First-principles data

With SevenNet-l3i5 (machine-learned potential), we obtain for Ba2CuFO2 (space group R-3m, rhombohedral) (remark: without LO-TO splitting) a highest zone-center phonon frequency of 621 cm-1.
Calculations on K2Pt (space group Fm-3m, cubic) with DFT (r2SCAN) (remark: without LO-TO splitting) yield a highest zone-center phonon frequency of 119 cm-1.
Calculations on C5SiTi4 (space group R3m, rhombohedral) with GFN1-xTB (tight binding) (remark: doubtful: it relaxed to a cell whose proportions differ from the given one's by over 8%; without LO-TO splitting) yield a highest zone-center phonon frequency of 1560 cm-1.
Calculations on Rh5Zn (space group Cmmm) with PET-OMAD-S (machine-learned potential) (remark: without LO-TO splitting) yield a highest zone-center phonon frequency of 229 cm-1.
With DFT (r2SCAN), we obtain for NbAs (space group I41md) (remark: without LO-TO splitting) a highest zone-center phonon frequency of 268 cm-1. When NbAs (I41md) is measured, the highest zone-centre phonon is 268 cm⁻¹ (at room temperature, by Raman spectroscopy, on a single crystal).
With DFT-PBEsol, we obtain for CoPdTi2 (space group P4/mmm, tetragonal) (remark: without LO-TO splitting) a highest zone-center phonon frequency of 278 cm-1.
Calculations on BaYAuTe2Se (space group Cmcm) with r2SCAN+rVV10 (remark: has imaginary modes; without LO-TO splitting) yield a highest zone-center phonon frequency of 172 cm-1.
Calculations on CoNiZn2 (space group P4/mmm, tetragonal) with HSE03 (remark: without LO-TO splitting) yield a highest zone-center phonon frequency of 279 cm-1.
Calculations on L12 Pt3Zr (space group Pm-3m, cubic) (+0.75% equibiaxial strain in (001)) with MACE-MPA-0 (machine-learned potential) (remark: without LO-TO splitting) yield a highest zone-center phonon frequency of 184 cm-1.
With r2SCAN+U, we obtain for F5NiSb (space group P-1, triclinic) (remark: without LO-TO splitting) a highest zone-center phonon frequency of 532 cm-1.
Calculations on ScSi2 (space group P21/m, monoclinic) (constrained to the TiSi2 lattice) with DFT-PBEsol (remark: without LO-TO splitting) yield a highest zone-center phonon frequency of 495 cm-1.
With PET-OMat-S (machine-learned potential), we obtain for PbTe2Zn (space group P4/mmm, tetragonal) (remark: without LO-TO splitting) a highest zone-center phonon frequency of 114 cm-1.
With hybrid DFT (HSE06), we obtain for Mo3N (space group P6322) (remark: without LO-TO splitting) a highest zone-center phonon frequency of 621 cm-1.
Calculations on C2ClN2NiRb (space group I4/mmm, tetragonal) with DFT (r2SCAN) (remark: has imaginary modes; without LO-TO splitting) yield a highest zone-center phonon frequency of 2239 cm-1.
With DFT-PBEsol, we obtain for Fr2PdH6 (space group Fm-3m) (at 2 GPa) (remark: without LO-TO splitting) a highest zone-center phonon frequency of 1966 cm-1.
With MACE-MPA-0 (machine-learned potential), we obtain for AlFeRuZr (space group F-43m, cubic) (remark: without LO-TO splitting) a highest zone-center phonon frequency of 283 cm-1.
Calculations on Sr3CaPtO6 (space group R-3c) with DFT (r2SCAN) (remark: without LO-TO splitting) yield a highest zone-center phonon frequency of 595 cm-1.
Calculations on Na2LiAlF6 (space group P21/c) with DFT (r2SCAN) (remark: without LO-TO splitting) yield a highest zone-center phonon frequency of 642 cm-1.
Calculations on AlCl3 (space group R-3, rhombohedral) (external pressure of 4.5 GPa) with DFT (LDA) (remark: without LO-TO splitting) yield a highest zone-center phonon frequency of 473 cm-1.
With r2SCAN+rVV10, we obtain for Ag2SiTe2Se (space group Cmc21) (remark: without LO-TO splitting) a highest zone-center phonon frequency of 383 cm-1.
Calculations on C (space group Fd-3m, cubic) (shear strain of +1.12% between the [001] and [110] directions) with GFN1-xTB (tight binding) (remark: without LO-TO splitting) yield a highest zone-center phonon frequency of 1331 cm-1. Experiment gives unstrained C (diamond, Fd-3m) a highest zone-centre phonon of 1332 cm⁻¹ (single crystal, T2g, Raman).
With DFT (r2SCAN), we obtain for Al2CaGe2O8 (space group P-3, trigonal) (remark: without LO-TO splitting) a highest zone-center phonon frequency of 1080 cm-1.
Calculations on In2N4SnZn (space group I-4, tetragonal) with DFT (r2SCAN) (remark: without LO-TO splitting) yield a highest zone-center phonon frequency of 623 cm-1.
With r2SCAN+U, we obtain for FeNa4O3 (space group Cc, monoclinic) (remark: without LO-TO splitting) a highest zone-center phonon frequency of 585 cm-1.
Calculations on MoSiZr (space group P-62m, hexagonal) with DFT-PBEsol (remark: without LO-TO splitting) yield a highest zone-center phonon frequency of 407 cm-1.
With DFT (r2SCAN), we obtain for AsGaIn2N2 (space group P3m1, trigonal) (shear strain of +4.5% between the [1-100] and [11-20] directions) (remark: without LO-TO splitting) a highest zone-center phonon frequency of 597 cm-1.
Calculations on F4FeSr (space group I4/mcm, tetragonal) with r2SCAN+U (remark: without LO-TO splitting) yield a highest zone-center phonon frequency of 462 cm-1.
With DFT-PBEsol, we obtain for MgRhZn (space group Amm2, orthorhombic) (remark: without LO-TO splitting) a highest zone-center phonon frequency of 332 cm-1.
Calculations on Pb2STe3Zn2 (space group Pm, monoclinic) with DFT (r2SCAN) (remark: without LO-TO splitting) yield a highest zone-center phonon frequency of 263 cm-1.
Calculations on InMg (space group P4/mmm) with HISS (remark: without LO-TO splitting) yield a highest zone-center phonon frequency of 202 cm-1.
With PET-OMAD-S (machine-learned potential), we obtain for ZnCuP (space group P-62m) (remark: without LO-TO splitting) a highest zone-center phonon frequency of 349 cm-1.
Calculations on O12P2SeZr2 (space group Cc, monoclinic) with DFT (r2SCAN) (remark: has imaginary modes; without LO-TO splitting) yield a highest zone-center phonon frequency of 1188 cm-1.